Simulation summary

According to HISS, the (100) surface plane of AgSn5Sb4 [No. 139] (12.0 Å film) has a calculated bandgap energy of 0.00 eV.
According to DFT-HSE06, SrMnInP [No. 129] has a calculated bandgap energy of 0.00 eV.
According to DFT-r2SCAN, Zr2CN [No. 227] has a calculated bandgap energy of 0.00 eV.
According to DFT-PBEsol, ZrSi2N4 [No. 160] has a calculated bandgap energy of 2.10 eV.
According to DFT-HSE06, the (100) surface plane of HgZnTe2 [No. 33] (7.7 Å film) has a calculated bandgap energy of 1.85 eV.
At the DFT-HSE06 level, Ta10IrPd [No. 2] shows a calculated bandgap energy of 0.00 eV.
At the DFT-HSE06 level, NiPS [No. 60] shows a calculated bandgap energy of 1.94 eV.
At the DFT-HSE06 level, a free-standing 2D crystal of Hf2S3Se shows a calculated bandgap energy of 1.72 eV.
According to DFT-PBEsol, Sn2GeSi [No. 166] (-1.2% biaxial strain in the (11-20) plane) has a calculated bandgap energy of 0.00 eV.
At the DFT-HSE06 level, alpha-sodium monouranate shows a calculated bandgap energy of 3.84 eV.
At the DFT-HSE06 level, Na2Ba6Mn2Ru2O17 [P63/mmc] shows a calculated bandgap energy of 2.87 eV.
According to DFT-PBEsol, AgZn5 [No. 216] has a calculated bandgap energy of 0.00 eV.
At the DFT-HSE06 level, ZnRhF6 [No. 148] shows a calculated bandgap energy of 2.19 eV.
At the PBE+D3 level, mercurous fluoride (HgF) [No. 139] shows a calculated bandgap energy of 1.74 eV.
At the DFT-HSE06 level, Ag3SnAs7 [No. 11] shows a calculated bandgap energy of 0.50 eV.
At the DFT-PBEsol level, the (110) surface of Ra2YMoO6 [Fm-3m] (8.9 Å film) shows a calculated bandgap energy of 0.00 eV.
According to DFT-HSE06, K7NaSn8O12 [No. 146] has a calculated bandgap energy of 1.89 eV.
According to DFT-HSE06, Sr2AuSb [Fm-3m] has a calculated bandgap energy of 0.87 eV.
At the DFT-HSE06 level, bismuth copper oxytelluride (BiCuOTe) [No. 129] shows a calculated bandgap energy of 0.43 eV. Experimentally, it has a band gap of 0.4 eV (optical measurement).
At the G0W0@HSE06 level, β-NaFeO2-type zinc germanium nitride (on the r2SCAN structure) shows a calculated bandgap energy of 3.78 eV. In experiments on ZnGeN2 (Pna21), the band gap is 3.3 eV (approximate value).
According to DFT-HSE06, the (001) surface of FePt2 [I41/amd] (23.0 Å film) has a calculated bandgap energy of 0.00 eV.
According to DFT (LDA), skippenite (Bi2Se2Te) (+3.6% uniaxial strain along [0001], other dimensions held) has a calculated bandgap energy of 0.84 eV. As measured, unstrained Bi2Se2Te (alloy, R-3m) has a band gap of 0.25 eV (ARPES at 10-80 K).
According to DFT-HSE06, BaGeN2 [No. 64] has a calculated bandgap energy of 3.41 eV.
According to G0W0 with spin-orbit coupling, ZnB2Se4 [No. 50] has a calculated bandgap energy of 3.27 eV.
At the DFT-r2SCAN level, BaScCl5 [No. 15] shows a calculated bandgap energy of 3.31 eV.
According to DD-RSH-CAM, Sr3CaO4 [No. 221] has a calculated bandgap energy of 6.56 eV.
According to DFT-r2SCAN, Sr6CaMg2 [No. 12] has a calculated bandgap energy of 0.00 eV.
According to GW (G0W0@r2SCAN), GeI3 [No. 148] has a calculated bandgap energy of 3.91 eV.
At the sX-LDA level, Mg2TaSe3 [No. 164] shows a calculated bandgap energy of 0.00 eV.
At the DFT-r2SCAN level, ReRuAl [No. 99] shows a calculated bandgap energy of 0.00 eV.
According to r2SCAN+U, Ag3Cu2F7 [I4/mmm] has a calculated bandgap energy of 1.57 eV.
According to DFT-r2SCAN, V2WMn [No. 216] has a calculated bandgap energy of 0.00 eV.